Calculated properties

GGA-PBEsol run on Ba2Sr2SiGe [P-4m2, #115] finished: mean atomic volume = 39 A^3/atom
r²SCAN run on BaCa2Pd2 [C2/m, #12] finished: mean atomic volume = 31 A^3/atom
r²SCAN run on ScV2Ga4 [I4/mmm, #139], under 8 GPa pressure finished: mean atomic volume = 15 A^3/atom
vdW-DF3-opt2 run on InAlN2 [Pmn21] finished: mean atomic volume = 13 A^3/atom
r2SCAN+U run on TiNbO4 [P-1, #2] finished: mean atomic volume = 11 A^3/atom
r²SCAN run on Co2PdSi2 [P4/mbm, #127], -1.2% (100) biaxial strain finished: mean atomic volume = 11 A^3/atom
r²SCAN run on Hf2TiRu [P4/mmm] finished: mean atomic volume = 18 A^3/atom
r²SCAN run on henmilite Ca2Cu[B(OH)4]2(OH)4 [P-1, #2] finished: mean atomic volume = 8 A^3/atom; vs measured: volume = 8.40 Å³/atom (298 K, diffraction)